{"compound": "intermetallic NbV5Hg2", "space_group": "No. 115", "method": "DFT-r2SCAN", "average volume per atom [Å^3/atom]": 16.2}
{"compound": "intermetallic Mg2RhIn5", "space_group": "No. 63", "method": "DFT-r2SCAN", "average volume per atom [Å^3/atom]": 22.0}
{"compound": "Sn4SbAs2", "space_group": "No. 1", "method": "PET-OMat-S (machine-learned potential)", "average volume per atom [Å^3/atom]": 31.5}
{"compound": "zirconium silver aluminum silicide (Zr3AgAl3Si2)", "space_group": "No. 189", "method": "PET-OMat-S (machine-learned potential)", "average volume per atom [Å^3/atom]": 17.5}
{"compound": "Pb2SiGe2", "space_group": "No. 8", "method": "DFT-r2SCAN", "average volume per atom [Å^3/atom]": 28.8}
{"compound": "V2NSb", "space_group": "P63/mmc", "method": "TPSS", "average volume per atom [Å^3/atom]": 13.3}
{"compound": "cubic gallium nitride", "system": "-1% (110) biaxial strain", "measured": "unstrained GaN (P63mc): volume 11.52 Å³/atom (diffraction)", "method": "GFN1-xTB (tight binding)", "average volume per atom [Å^3/atom]": 12.7}
{"compound": "barium iron tantalate (Ba2FeTaO6)", "space_group": "No. 123", "system": "P4/mmm ordering, 67% unlike pairs", "method": "DFT-PBEsol", "remark": "not the ground state", "average volume per atom [Å^3/atom]": 13.2}
{"compound": "HfTaCAs", "space_group": "No. 187", "method": "DFT-r2SCAN", "average volume per atom [Å^3/atom]": 14.9}
{"compound": "ordered In0.5Al0.5P0.25As0.75", "space_group": "No. 115", "system": "-1% (110) biaxial strain", "method": "HSE12", "average volume per atom [Å^3/atom]": 24.5}
{"compound": "RuB", "space_group": "P63/mmc", "method": "DFT-r2SCAN", "average volume per atom [Å^3/atom]": 10.1}
{"compound": "strontium ruthenium oxide (Sr4Ru3O10)", "space_group": "No. 139", "measured": "Sr4Ru3O10 (Cmce): volume 12.87 Å³/atom (diffraction)", "method": "DFT-r2SCAN", "average volume per atom [Å^3/atom]": 12.8}
{"compound": "potassium indium telluride (KInTe2)", "space_group": "No. 156", "measured": "KInTe2 (I4/mcm): volume 33.53 Å³/atom (diffraction)", "method": "r2SCAN+rVV10", "average volume per atom [Å^3/atom]": 38.6}
{"compound": "ordered Cd0.75Hg0.25S", "space_group": "No. 38", "system": "-0.75% (010) biaxial strain", "method": "DFT (LDA)", "average volume per atom [Å^3/atom]": 24.8}
{"compound": "Pd2GaS3", "space_group": "Cm", "method": "DFT-PBEsol", "average volume per atom [Å^3/atom]": 18.6}
{"compound": "sodium magnesium zirconium selenide (Na2MgZrSe4)", "space_group": "No. 10", "system": "+0.5% (010) biaxial strain", "method": "MACE-MPA-0 (machine-learned potential)", "average volume per atom [Å^3/atom]": 23.8}